DFT results

GGA-PBEsol run on NiCu2Al [F-43m] finished: volume = 12 Å³/atom
r²SCAN+rVV10 run on tetragonal BaMgSbF [No. 129] finished: volume = 26 Å³/atom
r2SCAN meta-GGA run on tetragonal TiAg2Au [No. 129] finished: net magnetic moment = 0.0 μB/atom
r²SCAN+rVV10 run on orthorhombic Cu2ZnSnS4 [No. 31] finished: formation energy = -0.6 eV/atom; vs experimental value: Cu2ZnSnS4 (I-4): formation enthalpy -468 kJ/mol (at 298 K, by reaction calorimetry from simple sulphides)
r2SCAN meta-GGA run on Si6B2As4O21 [P3] finished: density = 2.88 g/cm³, energy above competing phases = 46 meV/atom, cohesive energy = 5.75 eV/atom
PET-MAD-S 1.6 (machine-learned potential) run on hexagonal Zr2RuC [No. 194] finished: lowest optical phonon at the zone centre (negative if imaginary) = 56.81 cm⁻¹
r2SCAN meta-GGA run on WRe [Pm-3m] finished: volume = 15 Å³/atom
PET-OMAD-S (machine-learned potential) run on tetragonal ZrInN2 [No. 123] finished: volume = 12 Å³/atom
PET-OMAD-S (machine-learned potential) run on tetragonal Zr2HfC3 [No. 139] finished: formation energy = -1.0 eV/atom
WC run on orthorhombic La2Au3Sb [No. 25], neutral Sb vacancy (V(Sb)), under +1% of biaxial strain in the (001) plane (on the ordered crystal's own axes), 24-atom cell finished: density of states within about 0.4 eV of the Fermi level = 0.609 states/eV per atom
PET-MAD-S 1.6 (machine-learned potential) run on L12 ZrIr3 finished: lowest optical phonon at the zone centre (negative if imaginary) = 129.8 cm⁻¹
BEEF-vdW run on monoclinic Fe(OH)2F [No. 5] finished: formation energy = -1.3 eV/atom
r²SCAN+rVV10 run on monoclinic Mg(SO3F)2·4H2O [No. 12] finished: net magnetic moment = 0.0 μB/atom
r2SCAN meta-GGA run on RhSi [P-62m] finished: formation energy = -0.6 eV/atom; vs experimental value: RhSi (P213): formation enthalpy -122.17 kJ/mol
r²SCAN+rVV10 run on Ge(NH2)2 [Cmc21] finished: volume = 9 Å³/atom
GGA-PBE run on hexagonal Ta2NbS6 [No. 193] finished: density = 5.29 g/cm³, energy above competing phases = -4 meV/atom, cohesive energy = 5.69 eV/atom, states at Fermi level = 0.84 per eV per atom
GGA-PBE run on cubic TmPdSb [No. 216] finished: density = 9.41 g/cm³, energy above competing phases = -166 meV/atom
r2SCAN meta-GGA run on tetragonal Ca2Ir5B2As [No. 127] finished: density = 13.40 g/cm³, energy above competing phases = 177 meV/atom, cohesive energy = 5.99 eV/atom, states at Fermi level = 0.26 per eV per atom
PET-OMAD, quasi-harmonic to first order (on a structure that the potential relaxed and DFT didn't) run on Nb2SnC MAX phase finished: mean linear thermal expansion at 300 K by a learned potential = 7.7 10⁻⁶/K, thermal expansion along a at 300 K by a learned potential = 6.4 10⁻⁶/K, thermal expansion along b at 300 K by a learned potential = 6.4 10⁻⁶/K, thermal expansion along c at 300 K by a learned potential = 10.3 10⁻⁶/K; vs experimental value: linear thermal expansion coefficient 9.3 10⁻⁶/K (average over a and c axes, high-temperature diffraction), linear thermal expansion coefficient 6.6 10⁻⁶/K (powder, in the basal plane, 298 to 1073 K, high-temperature X-ray diffraction), linear thermal expansion coefficient 14.5 10⁻⁶/K (powder, along c, 298 to 1073 K, high-temperature X-ray diffraction)
r2SCAN meta-GGA run on AuSb8 [P-3m1] finished: width of the hyperbolic range of photon energy = 0.00 eV, chroma C* = 1, lightness L* = 93, redness a* = -1, yellowness b* = 0.00, least plasma energy over polarisations = 3.43 eV
r²SCAN, averaged at 300 K run on double perovskite Ca2ZnWO6 finished: mean hole mass = 2.24 mₑ
r2SCAN meta-GGA run on tetragonal GdPaO4 [No. 141] finished: largest atomic moment = 6.88 μB, magnetisation = 0.00 T, lead of parallel spins over the best other order = -1 meV per magnetic atom
r²SCAN+rVV10 run on rhombohedral FeSbO3 [No. 148] finished: largest atomic moment = 3.91 μB, magnetisation = 0.00 T, lead of parallel spins over the best other order = -23 meV per magnetic atom
GGA-PBE run on trigonal Eu4O3Cl2 [No. 164] finished: largest atomic moment = 6.47 μB, magnetisation = 0.00 T, size of the spin polarisation at Fermi level = 0.0 %, lead of parallel spins over the best other order = -3 meV per magnetic atom
r²SCAN+rVV10 run on triclinic RbAuHfTe3 [No. 2] finished: shear modulus = 16 GPa, Young's modulus = 39 GPa
GGA-PBEsol run on Heusler YAu2In [No. 225] finished: volume = 20 Å³/atom; vs experimental value: volume 20.58 Å³/atom (diffraction)
RPBE run on DyPtAs [P63/mmc], (0001) surface finished: adsorption energy of whole N2 in RPBE = -0.61 eV
PET-OMAD-S (machine-learned potential) run on RuIr [P-6m2] finished: formation energy = 0.0 eV/atom
r²SCAN+D4 run on SiH2Br2 [Cmc21] finished: volume = 26 Å³/atom
GGA-PBEsol run on fluorite-type PtSn2 [No. 225], +1.5% uniaxial strain along [111] finished: resistivity from phonons at 300 K (in the basal plane) = 11.88 μΩ cm, resistivity from phonons at 300 K (along c) = 11.81 μΩ cm, electron-phonon coupling constant λ = 0.345, electrons' mean free path at 300 K = 13.22 nm
GGA-PBEsol run on B2 ZrRu [Pm-3m] (remark: without LO-TO splitting) finished: highest zone-center phonon frequency = 190 cm-1
GGA-PBE run on hexagonal Pd2Ge finished: net magnetic moment = 0.0 μB/atom